triclinic KPuGe$_{2}$Br$_{8}$ (P$\bar{1}$)
functional: r2SCAN+rVV10
energy above hull: 67 meV/atom
cohesive energy: 3.26 eV/atom
density: 4.34 g/cm³
formation energy with spin-orbit coupling: -1.197 eV/atom

tetragonal Zr$_{2}$TiAu(110) (P4/mmm), 8.8 Å thick
functional: PBEsol
density of states within about 0.2 eV of the Fermi level: 1.218 states/eV per atom

triclinic NaCa$_{6}$TiSi$_{4}$O$_{16}$(O$_{2}$) (P$\bar{1}$)
functional: r2SCAN
other spins edge below the valence band top: 0.01 eV
other spins edge above the conduction band bottom: 3.07 eV

tetragonal silver aluminum ditelluride (I$\bar{4}$2d)
functional: HSE06 with spin-orbit coupling where it matters, at 300 K
density-of-states mass of the electrons in HSE06: 0.15 mₑ

monoclinic KB$_{18}$N$_{18}$(N$_{3}$) (Pm)
functional: r2SCAN+rVV10
shear modulus: 77 GPa
Young's modulus: 188 GPa

orthorhombic SrGa$_{2}$Se$_{2}$S$_{2}$ (Cccm)
functional: r2SCAN+rVV10
rms displacement at 298 K (Se, a): 0.097 Å
rms displacement at 298 K (Se, b): 0.117 Å
rms displacement at 298 K (Se, c): 0.094 Å
rms displacement at 298 K (S, a): 0.099 Å
rms displacement at 298 K (S, b): 0.098 Å
rms displacement at 298 K (S, c): 0.113 Å

Ba2Au4InBi3 (P-4m2)
functional: r2SCAN+rVV10
states at the Fermi level: 0.33 per eV per atom

BaMn2O3 (Immm)
functional: r2SCAN+U
largest spin moment within a sphere: 4.03 μB
experiment: ordered moment 4.7 μB (for Mn, roughly, at 3 K, by neutron diffraction, on a powder)

monoclinic Sr$_{5}$N$_{2}$Se$_{2}$ (C2/m)
functional: r2SCAN+rVV10
volume: 26 Å³ per atom

tetragonal Ca$_{2}$ScSi$_{2}$ (P4/mbm)
functional: r2SCAN
density: 2.52 g/cm³
energy above competing phases: 131 meV/atom
cohesive energy: 4.05 eV/atom
states at Fermi level: 0.04 per eV per atom

orthorhombic ZrSnSeS$_{3}$ (Pmn2$_{1}$)
functional: HSE06
computed layer band gap: 0.88 eV

tetragonal ScCoFeGe$_{2}$ (I$\bar{4}$m2), biaxially strained by -1.5% in the (001) plane
functional: r2SCAN
lowest optical phonon at the zone centre (negative if imaginary): 139.5 cm⁻¹

monoclinic Ag$_{2}$Sn$_{3}$Se$_{4}$ (C2/m)
functional: r2SCAN+rVV10 shifted to the HSE06 gap
refractive index at long wavelengths: 4.45
electronic permittivity: 19.8
refractive index at 589 nm: 4.57
birefringence at long wavelengths: 0.653
birefringence at 589 nm: 0.410
onset of direct absorption at 1 per μm: 0.57 eV

Li2TeO4 (P4122)
functional: Boltzmann equation in r2SCAN
share of the lattice thermal conductivity that is tunnelling between modes at 300 K by the Boltzmann equation in r2SCAN: 11.30 %
ratio of the lattice thermal conductivity in r2SCAN at 300 K in the best direction to that in the worst: 1.05
lattice thermal conductivity in r2SCAN at 300 K in the worst direction: 3.98 W/(m K)
mean width of the phonons, as a share of their frequency, in r2SCAN at 300 K: 2.6 %
mean lattice thermal conductivity at 300 K by the Boltzmann equation in r2SCAN: 4.11 W/(m K)

trigonal Cd$_{5}$ZnSSe$_{5}$ (P3m1), biaxially strained by -3% in the (0001) plane
functional: evGW@r2SCAN
computed smallest direct gap: 1.626 eV

β-V2O5 (P21/m), Fe on V's site, site 2e at 0.2 0.25 0.4, in equilibrium with the phases into which the crystal would decompose
functional: r2SCAN+rVV10 with HSE06 band edges
remark: further charges may be stable
formation energy with Fermi level at valence band top (charge +1): 1.47 eV
formation energy with Fermi level at valence band top (charge 0): 2.23 eV
formation energy with Fermi level at valence band top (charge -1): 4.02 eV
formation energy with Fermi level at valence band top (charge -2): 6.71 eV
formation energy with Fermi level at valence band top (charge -3): 9.88 eV